First-principles data

Q: What does Boltzmann equation in r²SCAN give for Mg2FeH6 (Fm-3m) (temperature: 300)?
A: The r2SCAN direction-averaged lattice thermal conductivity κ_L at 300 K is 7.46 W/(m K), the κ_lat along the lowest-conductivity axis (T = 300 K, BTE, r²SCAN) is 7.46 W/(m K), the ratio of κ_L in the most conductive direction to that in the least conductive at 300 K (Boltzmann transport, r²SCAN) is 1.00, the mean fractional phonon linewidth ⟨Γ/ω⟩ at T = 300 K from r²SCAN is 6.7 % and the wave-like tunneling fraction of the lattice thermal conductivity at 300 K from the Boltzmann transport equation with r2SCAN is 7.00 %.

Task: estimate the Boltzmann equation in r²SCAN result for ZnTe (F-43m) (temperature: 300).
Answer: r2SCAN direction-averaged lattice thermal conductivity κ_L at 300 K 19.1 W/(m K), κ_lat along the lowest-conductivity axis (T = 300 K, BTE, r²SCAN) 19.07 W/(m K), ratio of κ_L in the most conductive direction to that in the least conductive at 300 K (Boltzmann transport, r²SCAN) 1.00, mean relative spectral width of the phonon modes at 300 K from Boltzmann transport theory at the r²SCAN level 1.01 % and wave-like tunneling fraction of the lattice thermal conductivity at 300 K from the Boltzmann transport equation with r2SCAN 0.66 %
Experimentally, it has a thermal conductivity of 13.21 W/(m K) (295 K, photopyroelectric diffusivity and effusivity).

Q: What does Boltzmann equation in r²SCAN give for BeBON (R3m) (temperature: 300)?
A: The r2SCAN direction-averaged lattice thermal conductivity κ_L at 300 K is 398.9 W/(m K), the κ_lat along the lowest-conductivity axis (T = 300 K, BTE, r²SCAN) is 257.63 W/(m K), the ratio of κ_L in the most conductive direction to that in the least conductive at 300 K (Boltzmann transport, r²SCAN) is 1.82, the mean relative spectral width of the phonon modes at 300 K from Boltzmann transport theory at the r²SCAN level is 0.11 % and the wave-like tunneling fraction of the lattice thermal conductivity at 300 K from the Boltzmann transport equation with r2SCAN is 0.10 %.

Task: estimate the Boltzmann equation in r²SCAN result for CdGe8S (R3m) (temperature: 300).
Answer: r2SCAN direction-averaged lattice thermal conductivity κ_L at 300 K 14.9 W/(m K), κ_lat along the lowest-conductivity axis (T = 300 K, BTE, r²SCAN) 7.96 W/(m K), ratio of κ_L in the most conductive direction to that in the least conductive at 300 K (Boltzmann transport, r²SCAN) 2.30, mean relative spectral width of the phonon modes at 300 K from Boltzmann transport theory at the r²SCAN level 0.77 % and wave-like tunneling fraction of the lattice thermal conductivity at 300 K from the Boltzmann transport equation with r2SCAN 0.77 %

Task: estimate the Boltzmann equation in r²SCAN result for NaCaI3 (R3c) (temperature: 300).
Answer: r2SCAN direction-averaged lattice thermal conductivity κ_L at 300 K 0.71 W/(m K), κ_lat along the lowest-conductivity axis (T = 300 K, BTE, r²SCAN) 0.63 W/(m K), ratio of κ_L in the most conductive direction to that in the least conductive at 300 K (Boltzmann transport, r²SCAN) 1.34, mean relative spectral width of the phonon modes at 300 K from Boltzmann transport theory at the r²SCAN level 6.40 % and wave-like tunneling fraction of the lattice thermal conductivity at 300 K from the Boltzmann transport equation with r2SCAN 15.00 %

Q: What does Boltzmann equation in r²SCAN give for CaCdHf2O6 (R3) (temperature: 300)?
A: The r2SCAN direction-averaged lattice thermal conductivity κ_L at 300 K is 7 W/(m K), the κ_lat along the lowest-conductivity axis (T = 300 K, BTE, r²SCAN) is 5.61 W/(m K), the ratio of κ_L in the most conductive direction to that in the least conductive at 300 K (Boltzmann transport, r²SCAN) is 1.38, the mean relative spectral width of the phonon modes at 300 K from Boltzmann transport theory at the r²SCAN level is 2.05 % and the wave-like tunneling fraction of the lattice thermal conductivity at 300 K from the Boltzmann transport equation with r2SCAN is 3.61 %.